DFT results

| Formula | Symmetry | Case | Functional | Calculated energy gap [eV] | measured |
|---|---|---|---|---|---|
| Ba3Sr9Al4O16F4 | P422 | - | DFT-r2SCAN | 5.20 | - |
| cubic Nb3Al2C(001) slab | P4132 | film 8.8 angstroms in thickness | MVS | 0.00 | - |
| In2Si2O7 | C2/m | - | DFT-r2SCAN | 3.63 | - |
| orthorhombic Tl2Ra2Ca2Cu3O10 | Imm2 | - | DFT-HSE06 | 0.00 | - |
| orthorhombic RbHg2ScTe4 | I222 | strained +1.5% in shear between [010] and [100] | DFT-HSE06 | 2.06 | - |
| Cs2K3NiAs2 | P63/mmc | - | r2SCAN+rVV10 | 0.07 | - |
| monoclinic Ag2NiO2 | C2/m | - | DFT-r2SCAN | 0.00 | band gap = 0 eV (a metal, no gap) |
| tetragonal YAgTe2 | P-421m | - | DFT-HSE06 | 1.47 | - |